DFT results

Compound, Symmetry, System, expt., Functional, Remark, Result
TaMo5, Cmmm, -, -, PET-OMat-S (machine-learned potential), -, lowest ω_opt(Γ) (< 0 if imaginary) 152.7 cm^-1
monoclinic KRbTl2O2, Cm, (010) in-plane biaxial strain of -0.8%, -, EV93, -, mean clamped-ion dielectric constant 4.706; orientationally averaged refractive index in the long-wavelength limit 2.169
Ag3Sb3O6(PO4)2, P21/c, -, -, DFT-HSE06, -, theoretical band gap 2.37 eV
tetragonal Ca2Rh4ZnAs3, P-4m2, -, -, DFT-r2SCAN, -, shear elastic modulus 38.4 GPa; Young's modulus 105 GPa; Poisson's ratio ν 0.37; mass per unit volume 7.39 g/cc; modulus of hydrostatic compression 130 GPa; universal anisotropic index 0.17
rhombohedral AgV2(PO4)3, R-3c, -, -, r²SCAN+U, -, bulk modulus divided by modulus of rigidity 2.98; vl 7.61 km s⁻¹; speed of sound (transverse waves) 3.67 km s⁻¹; average sound velocity 4.12 km s⁻¹; Debye temperature TD 528 K; theoretical minimum κL 1.5 W/m-K
hexagonal Y3CuGeSe7, P6_3, -, -, DFT-r2SCAN, -, rms deviation of yttrium atoms from their equilibrium positions along one axis at 0 K 4.3 pm; rms deviation of yttrium atoms from their equilibrium positions along one axis at 300 K 10.2 pm
PtBeSi, Pnma, -, -, DFT-r2SCAN, -, total magnetic moment per atom 0.00 μB per atom
RhAgCu2, Pmm2, -, -, DFT-HSE06, -, formation energy 0.12 eV/atom
monoclinic Nb3Mo5CN7, Pm, -, -, DFT-r2SCAN, -, a-axis length 4.991 Å; cell parameter along the b axis 2.890 Å; c 11.47 Å
rhombohedral zinc hexafluorostannate (ZnSnF6), R-3, zinc-on-tin antisite defect (Zn_Sn), -, DFT-HSE06, -, ε(−1/−2) − Ev 2.95 eV; Ec − ε(−1/−2) 3.40 eV
tetragonal Rb3MnF7, P4/mbm, -, -, r²SCAN + SOC, -, local orbital moment on Mn for spin quantisation along the a axis -0.017 μ_B
orthorhombic Sc2AsSe, Pmmn, -, -, DFT-r2SCAN, -, electronic density of states near the Fermi level (within about 0.2 eV) 0.383 states/eV per atom; G_Hill 58.50 GPa; isotropic Young's modulus in the Voigt–Reuss–Hill (VRH) scheme 143.5 GPa; Poisson's ratio from the Hill-averaged bulk and shear moduli 0.226; polycrystalline longitudinal elastic wave velocity vl 5.789 km s⁻¹; polycrystalline transverse sound velocity 3.443 km s⁻¹
triclinic C6H6CdN10O2S, P-1, "(101) surface plane, NS termination above N", -, r²SCAN+rVV10, -, "surface relaxation Δz of the outer N atoms (relative to the slab center, outward positive) 0.25 Å; surface relaxation Δz of the outer S atoms (relative to the slab center, outward positive) -0.72 Å"
tetragonal Ni2AuCd, P4/mmm, +1% strain applied along the [100] axis, -, r²SCAN+SOC, -, theoretical band gap 0.00 eV
monoclinic zirconia, -, "diffusion of zirconium-site lanthanum via zirconium vacancies, 5- charge state", -, DFT-HSE06, -, [0 0 1] migration barrier 2.76 eV; highest solute-jump saddle-point energy Esp 2.62 eV
tetragonal VCrPd6, P4/mmm, -, -, DFT-r2SCAN, -, d ln M/d ln V 0.84; modulus of hydrostatic compression 174 GPa
monoclinic CuNb2O6, P21/c, -, -, DFT-r2SCAN, -, Cu-site Vzz -17.4 ×10²¹ V/m²; (Vxx − Vyy)/Vzz at the Cu site 0.24; size of the Cu NMR quadrupolar coupling CQ 92.7 MHz; frequency of the uppermost Cu NQR line 46.8 MHz
monoclinic Y4Mg5Ni2, P2/m, -, -, DFT-r2SCAN, -, C11 72.2 GPa; C12 27.5 GPa; C13 32.0 GPa; C22 69.2 GPa; C23 35.5 GPa; C33 84.5 GPa
monoclinic La2Pt5Ge, Cm, -, -, DFT-r2SCAN, -, V/N 21.2 A^3/atom
trigonal Pd2In3, P-3m1, -, -, DFT-r2SCAN, -, C11 157 GPa; C12 80.0 GPa; C13 70.3 GPa; C33 204 GPa; C44 42.5 GPa; C14 -1.7 GPa
rhombohedral Na4Rh3VS8, R-3m, -, -, DFT-r2SCAN, -, me* 3.70 m0
orthorhombic BiInS3, Ama2, -, "BiInS3 (Pnma): band gap = 1.3 eV (film, 500 nm, optical absorption)", DFT-HSE06, -, theoretical minimum direct energy gap 2.11 eV; theoretical band gap with SOC 1.78 eV; theoretical smallest direct gap including spin–orbit coupling (SOC) 2.02 eV
trigonal TlMo6O17, P-3m1, -, -, r²SCAN+U, -, total magnetic moment per atom 0.00 μB per atom
AgMgGaTe3, C222, -, -, DFT-HSE06, -, theoretical band gap 1.30 eV
monoclinic Mg3Rh2Ga4, C2/m, -, -, DFT-r2SCAN, -, ⟨V_Bader⟩(Mg) 6.3 Å^3; ⟨V_Bader⟩(Rh) 25.4 Å^3; ⟨V_Bader⟩(Ga) 19.4 Å^3
monoclinic Ag2GeTe3, Cc, "(11-1) surface plane, half a layer of Ag termination above Ag and Te, from the bulk band edges", -, DFT-HSE06, -, surface electron affinity 5.08 eV
orthorhombic Ca2MnSb2, Cmc2_1, -, -, r²SCAN+rVV10, -, bulk modulus divided by modulus of rigidity 1.75; vl 3.99 km s⁻¹; speed of sound (transverse waves) 2.27 km s⁻¹; average sound velocity 2.52 km s⁻¹; Debye temperature TD 245 K; theoretical minimum κL 0.51 W/m-K
amorphous Si33Ge32S35, -, -, -, r²SCAN+rVV10, a learned potential made the glass, mass density ρm 3.105 g/cc; Young's modulus 53.143 GPa; average atomic coordination 3.277; avg. bond length 2.321 Å; energy of formation from the elements -0.162 eV/atom
monoclinic MnNi3Ge2, P2_1/m, -, -, DFT-r2SCAN, -, formation energy -0.27 eV/atom
trigonal SrBe2P2, P-3m1, -, -, DFT-r2SCAN, -, formation energy -0.80 eV/atom
tetragonal BaAu4Ge3, P4/mmm, -, -, DFT-r2SCAN, -, bare plasma frequency ωpl 4.91 eV; RMS Fermi velocity 6.97 ×10⁵ m/s; figure of merit ρ0λ 15.1 ×10⁻¹⁶ Ω m²; plasma frequency along the direction where it is lowest 4.09 eV; highest plasma frequency ωp in any direction 5.28 eV; best-axis ρλ 13.0 ×10⁻¹⁶ Ω m²
tetragonal Cu2PS4, I-42m, "selenium at the phosphorus position (Se_P), sublattice concentration 1/8", -, HISS, doubtful: it relaxed to a cell whose proportions differ from the given one's by over 8%, electronic density of states near the Fermi level (within about 0.4 eV) 0.488 states/eV per atom